Simulation summary

| Crystal | Symmetry | System | Functional | Volume [Å³/atom] | measured |
|---|---|---|---|---|---|
| Na₆AuBr₈ | I4/mmm, #139 | - | r2SCAN+rVV10 | 26.8 | - |
| In₂Ga₄AsP₃Sb₂ | C2, #5 | - | r²SCAN | 25.1 | - |
| SrAlGaB2O7 | R3 | +1.5% biaxial strain in the (0001) plane | GGA-PBEsol | 14.5 | - |
| Li₂YZrF₈ | I4̄, #82 | - | r²SCAN | 11.6 | - |
| RbCo2PdBr8 | P-1 | - | r2SCAN+U+rVV10 | 28.7 | - |
| fluorite CeO₂ | - | - | vdW-DF3-opt2 | 13.4 | volume = 13.20 Å³/atom (diffraction) |
| BaSe₃ | Cmcm, #63 | - | PET-OMAD-S (machine-learned potential) | 32.5 | BaSe3 (P-421m): volume = 28.15 Å³/atom (diffraction) |
| Co2Fe3 | C2/m | +1.2% biaxial strain in the (001) plane | HSE | 12.1 | - |